First-principles data

Task: estimate the r2SCAN+rVV10 result for triclinic C12H12Cl3NO2 (space group P-1, triclinic).
Answer: average electron effective mass 20.00 m_0

Q: What does r2SCAN+rVV10 give for CsCaInCl6 (space group P312)?
A: The NN In–Cl separation is 2.53 Å, the NN Ca–Cl separation is 2.72 Å and the NN Cs–Cl separation is 3.43 Å.

Task: estimate the HSE result for P-4m2 AlGaAs2(100) [zincblende (110)] on P-4m2 AlInP2(112) [zincblende (110)], fit 3 (remark: not checked against measurements).
Answer: valence-band offset (film minus the substrate) 0.40 eV and conduction-band offset (film minus the substrate) -0.02 eV

Q: What does r2SCAN+rVV10 give for Zr–Al–Ti–O glass (22.8 at.% Zr, 7.6 at.% Al, 4.2 at.% Ti and 65.4 at.% O) (remark: a learned potential made the glass)?
A: The mass density (ρ) is 4.92 g/cm³.

Q: What does GGA-PBEsol give for orthorhombic Fr2ZrO3 (space group Cmce, orthorhombic)?
A: The magnetic moment per atom is 0.0 μB per atom.

Q: What does r²SCAN give for orthorhombic TiRhZn2 (space group Pmmn, orthorhombic)?
A: The unscreened plasma energy of the conduction electrons is 3.77 eV, the lowest principal unscreened plasma frequency is 3.21 eV, the lowest bulk plasmon energy is 14.45 eV, the localized surface plasmon resonance quality factor −ε_1/ε_2 at 633 nm is 0.02, the absorptance averaged over the solar spectrum in the opaque limit is 44 % and the daylight transmission at 10 nm thickness is 22 %.

Q: What does r2SCAN with HSE06 band edges give for a zinc-on-cadmium antisite defect (Zn_Cd) in tetragonal ordered Cd0.5Zn0.5GeP2 (space group I-4, tetragonal) (in the growth that favours it most)?
A: The defect formation energy ΔH_D,q (q = 0, E_F = E_V) is -0.03 eV.

Q: What does r²SCAN give for a neutral S vacancy in La3AgSnS7 (space group P63) (site 2b at 1/3 2/3 0.25, S-rich)?
A: The unrelaxed formation energy E_f is 2.53 eV and the net moment change is 0.0 μ_B.

Q: What does r²SCAN give for La6CuZn5 (space group Immm)?
A: The Cu-site V_zz is 0.85 ×10²¹ V/m², the EFG asymmetry (Cu) is 0.22, the magnitude of C_Q(Cu) is 4.52 MHz and the highest zero-field quadrupole resonance frequency of the Cu nuclei is 2.28 MHz.

Task: estimate the r²SCAN result for Mo2Se3Te (space group P-1) (P-1 order with 46% unlike pairs) (remark: doubtful: it includes the strain energy of another functional's geometry).
Answer: total-energy difference E − E(ordered Pm) 39.60 meV/atom

Q: What does r²SCAN give for monoclinic Mn2GaGe (101) (space group P21, monoclinic)?
A: The WF is 4.6 eV.

Task: estimate the r2SCAN with HSE06 band edges result for manganese replacing zinc (Mn_Zn) in cation-ordered wurtzite Zn3WN4 (site 4b at 0.25 0.33 0.5).
Answer: (3+/2+) CTL below the CBM 3.56 eV, (2+/1+) CTL above the VBM 0.61 eV, (2+/1+) CTL below the CBM 3.23 eV, (1+/0) CTL above the VBM 0.97 eV and (1+/0) CTL below the CBM 2.87 eV

Task: estimate the r2SCAN+U result for monoclinic SrFeSbO5 (space group C2/c, monoclinic).
Answer: splitting between the top valence band and the next same-spin band 0.07 eV

Task: estimate the r²SCAN result for orthorhombic CaAg7Ga5 (space group Imm2, orthorhombic).
Answer: plasma energy ħω_p 4.77 eV, rms electron group velocity at E_F 7.07 ×10⁵ m/s, product of electrical resistivity ρ and carrier mean free path λ 16.9 ×10⁻¹⁶ Ω m², minimum unscreened plasma frequency 3.58 eV, largest principal value of ω_p 5.30 eV and resistivity scaling figure of merit ρλ for the best axis 13.6 ×10⁻¹⁶ Ω m²

Experiment gives Gd2O3 (Ia-3) a bulk modulus of 125 GPa (powder, equation of state).
Q: What does r²SCAN give for monoclinic Gd2O3 (space group C2/m, monoclinic)?
A: The B_0 is 136 GPa.

Experiment gives Ce3Al (P63/mmc) a = 7.04 Å (Ni3Sn type, low-temperature form).
Task: estimate the revPBE+D3 result for hexagonal Ce3Al.
Answer: unit-cell parameter a 6.572 Å and unit-cell edge length c 5.019 Å

Q: What does r²SCAN give for monoclinic Gd3NbO7 (space group Pc, monoclinic)?
A: The distance to the convex hull is 116 meV/atom, the atomization energy per atom is 6.93 eV atom⁻¹ and the calculated density is 7.26 g/cm³.

Q: What does r²SCAN give for tetragonal Y2MnRh4P3 (space group P-4m2, tetragonal)?
A: The number of electrons in occupied 4d states per Y atom is 2.1, the centroid of the occupied Y 4d PDOS (E_F = 0) is -3.04 eV, the number of electrons in occupied 3d states per Mn atom is 5.6, the centroid of the occupied Mn 3d PDOS (E_F = 0) is -3.00 eV, the number of electrons in occupied 4d states per Rh atom is 8.3 and the centroid of the occupied Rh 4d PDOS (E_F = 0) is -3.47 eV.

Q: What does r2SCAN+rVV10 give for K2SrGeCl6 (space group R3)?
A: The number of electrons in occupied 3p states per K atom is 6.0, the occupied K 3p band centre relative to the VBM is -12.25 eV, the number of electrons in occupied 4s states per Ge atom is 2.0, the occupied Ge 4s band centre relative to the VBM is -5.37 eV, the number of electrons in occupied 4p states per Ge atom is 1.4 and the number of electrons in occupied 3p states per Cl atom is 5.7.

Task: estimate the r²SCAN result for Ni3Cu13 (space group Amm2).
Answer: V/N 11 Å³ per atom

Q: What does r2SCAN+rVV10 give for monoclinic C10H10F2N2O4 (space group P21, monoclinic)?
A: The number of electrons in occupied 2p states per C atom is 2.5, the occupied C 2p band centre relative to the VBM is -5.28 eV, the number of electrons in occupied 1s states per H atom is 0.6, the occupied H 1s band centre relative to the VBM is -5.62 eV, the number of electrons in occupied 2p states per O atom is 4.6 and the occupied O 2p band centre relative to the VBM is -3.22 eV.

Task: estimate the HSE result for tetragonal LaFeNb2O7Cl (space group P4/mmm, tetragonal).
Answer: highest spin moment of any atom 3.665 μ_B

Task: estimate the r2SCAN+rVV10 result for monoclinic Ga6SnTe10 (space group C2, monoclinic).
Answer: m*_DOS (electrons) 1.2 m_0, effective conduction band density of states (300 K) 3.4e+19 cm⁻³, ΔE to next CB 0.15 eV, valence-band hole effective mass 1.2 m_0, density-of-states mass m_d* for holes 1.8 m_0 and valence band effective density of states N_v at room temperature 6e+19 cm⁻³

Q: What does r2SCAN+rVV10 give for monoclinic Sc2SnTe4 (space group C2/m, monoclinic)?
A: The B_0 is 39 GPa.